Calculated properties

Co3Pd2Ga8 [Cmmm] | r²SCAN | convex hull distance ΔE_hull 53 meV/atom | E_coh 3.76 eV/atom | total DOS at the Fermi energy 0.28 per eV per atom | unenhanced Sommerfeld coefficient γ 8.5 mJ/(mol K²) | crystal density 8.19 g/cm³
Heusler LiIrGa₂ | r²SCAN | convex hull distance ΔE_hull 0.0 meV/atom | E_coh 4.13 eV/atom | total DOS at the Fermi energy 0.36 per eV per atom | unenhanced Sommerfeld coefficient γ 3.36 mJ/(mol K²) | crystal density 10.27 g/cm³ | formation enthalpy with spin-orbit coupling -0.527 eV/atom [experimental value: Sommerfeld coefficient 5.52 mJ/(mol K²) (by heat capacity, on a polycrystal)]
BiInS₃ (bismuth indium sulfide) [Pnma] | r²SCAN+rVV10 | molar heat capacity at constant volume at 50 K 38.5 J/(mol K) | molar heat capacity at constant volume at 100 K 75.0 J/(mol K) | molar heat capacity at constant volume at 200 K 106.5 J/(mol K) | molar heat capacity at constant volume at 298 K 116.0 J/(mol K) | molar heat capacity at constant volume at 600 K 122.5 J/(mol K) | molar heat capacity at constant volume at 1000 K 124.0 J/(mol K)
nickel (Ni), +1.5% uniaxial strain along [111] | PBEsol+DMFT | electronic specific heat coefficient C_el/T 23.23 mJ/(mol K²) [experimental value: unstrained Ni (Fm-3m): Sommerfeld coefficient 7.3 mJ/(mol K²) (approximate, below 5 K)]